How well do first-principles methods describe B1 LiF?

### Shear modulus
| source | value | notes |
|---|---|---|
| PBE+D3 | 54.6 GPa | calculated |
| revPBE | 39.5 GPa | calculated |
| r²SCAN | 58 GPa | calculated |
| rev-vdW-DF2 | 51.9 GPa | calculated |
| PBE | 46.75 GPa | calculated |
| PBEsol | 53.74 GPa | calculated |
| PET-OMAD-S (machine-learned potential) | 56.23 GPa | calculated |
| LDA | 62.28 GPa | calculated |
| r2SCAN+rVV10 | 60 GPa | calculated |
| AM05 | 48.7 GPa | calculated |
| PBE0 | 52.6 GPa | calculated |
| r2SCAN+D4 | 59.1 GPa | calculated |
| HSE06 | 52.3 GPa | calculated |
| r2SCAN+D3 | 62.2 GPa | calculated |
| expt. | 48 GPa | cubic, polycrystal, 293 K, isotropic average from single-crystal data |

### Young's modulus
| source | value | notes |
|---|---|---|
| HSEsol | 138 GPa | calculated |
| PET-MAD-S 1.6 (machine-learned potential) | 125.5 GPa | calculated |
| HSE06 | 127 GPa | calculated |
| B3LYP | 122 GPa | calculated |
| AM05 | 118 GPa | calculated |
| BLYP | 107 GPa | calculated |
| LDA | 150.8 GPa | calculated |
| RPBE | 94.8 GPa | calculated |
| PBE0 | 128 GPa | calculated |
| PET-OMAD-S (machine-learned potential) | 138.4 GPa | calculated |
| PBE | 113.9 GPa | calculated |
| r²SCAN | 139 GPa | calculated |
| MS2 | 134 GPa | calculated |
| r2SCAN+D4 | 142 GPa | calculated |
| expt. | 110 GPa | - |

### Longitudinal speed of sound
| source | value | notes |
|---|---|---|
| rev-vdW-DF2 | 7.29 km/s | calculated |
| PBEsol | 7.377 km/s | calculated |
| vdW-DF3-opt2 | 7.38 km/s | calculated |
| AM05 | 7.11 km/s | calculated |
| SCAN | 7.706 km/s | calculated |
| revPBE+D3 | 7.39 km/s | calculated |
| PBE+D3 | 7.4 km/s | calculated |
| PET-OMAD-S (machine-learned potential) | 7.73 km/s | calculated |
| PBE+D4 | 7.263 km/s | calculated |
| PBE | 7.112 km/s | calculated |
| optB86b-vdW | 7.33 km/s | calculated |
| LDA | 7.684 km/s | calculated |
| r²SCAN | 7.55 km/s | calculated |
| vdW-DF-cx | 7.3 km/s | calculated |
| expt. | 7.2 km/s | 298 K |
| expt. | 7.32 km/s | - |
| expt. | 7.203 km/s | rock salt, 297 K, adiabatic, Hill average from single-crystal constants, resonance |

### Entropy at 300 K
| source | value | notes |
|---|---|---|
| PBE | 37.88 J/(K mol LiF) | calculated |
| LDA | 32.42 J/(K mol LiF) | calculated |
| PET-OMAD-S (machine-learned potential) | 35.88 J/(K mol LiF) | calculated |
| PBEsol | 34.98 J/(K mol LiF) | calculated |
| expt. | 35.65 J/(mol K) | standard entropy, rock-salt, 298 K |
| expt. | 35.9 J/(mol K) | standard entropy, cubic, 298 K |

### Bulk modulus
| source | value | notes |
|---|---|---|
| HSE06 | 73.8 GPa | calculated |
| PBE | 67.36 GPa | calculated |
| PBEsol | 74.52 GPa | calculated |
| PBE+D3 | 74.7 GPa | calculated |
| PBE+D4 | 71.28 GPa | calculated |
| PET-OMat, Reuss's bound at 300 K, on a structure that the potential relaxed and DFT didn't | 58 GPa | calculated |
| HSE06+D3 | 83.6 GPa | calculated |
| r²SCAN | 78 GPa | calculated |
| r2SCAN+rVV10 | 80 GPa | calculated |
| optB86b-vdW | 70.5 GPa | calculated |
| SCAN | 80.32 GPa | calculated |
| PET-MAD-S 1.6 (machine-learned potential) | 70.43 GPa | calculated |
| PBE0 | 74.1 GPa | calculated |
| LDA | 86.91 GPa | calculated |
| expt. | 67 GPa | cubic, polycrystal, 293 K |
| expt. | 67.1 GPa | rocksalt, 293 K |
| expt. | 70 GPa | rocksalt, adiabatic |
| expt. | 66.5 GPa | ultrasonic |

### Debye temperature
| source | value | notes |
|---|---|---|
| r2SCAN+D3 | 784 K | calculated |
| r2SCANh | 768 K | calculated |
| PBEsol | 735.1 K | calculated |
| optB88-vdW | 731 K | calculated |
| HSE06 | 726 K | calculated |
| PBE0 | 728 K | calculated |
| vdW-DF-cx | 728 K | calculated |
| r2SCAN+D4 | 766 K | calculated |
| SCAN | 768.5 K | calculated |
| revPBE+D3 | 747 K | calculated |
| LDA | 782.6 K | calculated |
| PBE | 691.9 K | calculated |
| r²SCAN | 761 K | calculated |
| vdW-DF2 | 691 K | calculated |
| expt. | 730 K | calorimetric, near 0 K, from T^3 law |

### Transverse speed of sound
| source | value | notes |
|---|---|---|
| SCAN | 4.686 km/s | calculated |
| vdW-DF2 | 4.32 km/s | calculated |
| revPBE | 4.04 km/s | calculated |
| LDA | 4.652 km/s | calculated |
| PBEsol | 4.472 km/s | calculated |
| BLYP | 4.15 km/s | calculated |
| PBE+D3 | 4.5 km/s | calculated |
| r2SCAN+D4 | 4.65 km/s | calculated |
| vdW-DF-cx | 4.5 km/s | calculated |
| revPBE+D3 | 4.56 km/s | calculated |
| optB86b-vdW | 4.5 km/s | calculated |
| PBE | 4.27 km/s | calculated |
| r²SCAN | 4.62 km/s | calculated |
| rev-vdW-DF2 | 4.44 km/s | calculated |
| expt. | 4.285 km/s | rock salt, 297 K, adiabatic, Hill average from single-crystal constants, resonance |
| expt. | 4.29 km/s | 298 K |
| expt. | 4.31 km/s | - |
| expt. | 4.305 km/s | NaCl structure, polycrystal, derived from elastic constants and density, VRH average |

### Highest zone-center phonon (calculated without LO-TO splitting)
| source | value | notes |
|---|---|---|
| PBE0 | 290 cm⁻¹ | calculated |
| PBEsol | 314.6 cm⁻¹ | calculated |
| r2SCAN+D4 | 325 cm⁻¹ | calculated |
| PBE | 272.1 cm⁻¹ | calculated |
| MACE-MPA-0 (machine-learned potential) | 259.7 cm⁻¹ | calculated |
| r²SCAN | 319 cm⁻¹ | calculated |
| BEEF-vdW | 262 cm⁻¹ | calculated |
| optB86b-vdW | 306 cm⁻¹ | calculated |
| r2SCAN+rVV10 | 331 cm⁻¹ | calculated |
| r2SCAN+D3 | 339 cm⁻¹ | calculated |
| RPBE | 228 cm⁻¹ | calculated |
| AM05 | 284 cm⁻¹ | calculated |
| LDA | 345.2 cm⁻¹ | calculated |
| RPBE+D3 | 249.9 cm⁻¹ | calculated |
| expt. | 305.2 cm⁻¹ | - |

### C44
| source | value | notes |
|---|---|---|
| B3LYP | 66.2 GPa | calculated |
| PBE0 | 66.1 GPa | calculated |
| BEEF-vdW | 62.8 GPa | calculated |
| rVV10 | 62.1 GPa | calculated |
| SCAN | 64.87 GPa | calculated |
| MS2 | 65.9 GPa | calculated |
| RPBE | 56.4 GPa | calculated |
| AM05 | 60.3 GPa | calculated |
| HSE06 | 66.2 GPa | calculated |
| r²SCAN | 67.3 GPa | calculated |
| PBE+D4 | 61.61 GPa | calculated |
| PBE | 60.38 GPa | calculated |
| r2SCAN+D3 | 69.4 GPa | calculated |
| PBEsol | 61.88 GPa | calculated |
| expt. | 63 GPa | rock-salt, single crystal, 293 K |
| expt. | 62.8 GPa | NaCl type, single crystal |
| expt. | 64.9 GPa | NaCl structure, single crystal, adiabatic, extrapolated to 0 K |
| expt. | 63.5 GPa | cubic, single crystal, 298 K |

### Lattice thermal conductivity at 300 K
| source | value | notes |
|---|---|---|
| PET-MAD-S 1.6+D3(BJ) (machine-learned potential) | 17.87 W/(m K) | calculated |
| r²SCAN | 15 W/(m K) | calculated |
| Boltzmann equation in r2SCAN | 14.85 W/(m K) | calculated |
| PBEsol | 13.99 W/(m K) | calculated |
| PET-MAD-S 1.6 (machine-learned potential) | 14.14 W/(m K) | calculated |
| expt. | 11.3 W/(m K) | thermal conductivity, cubic |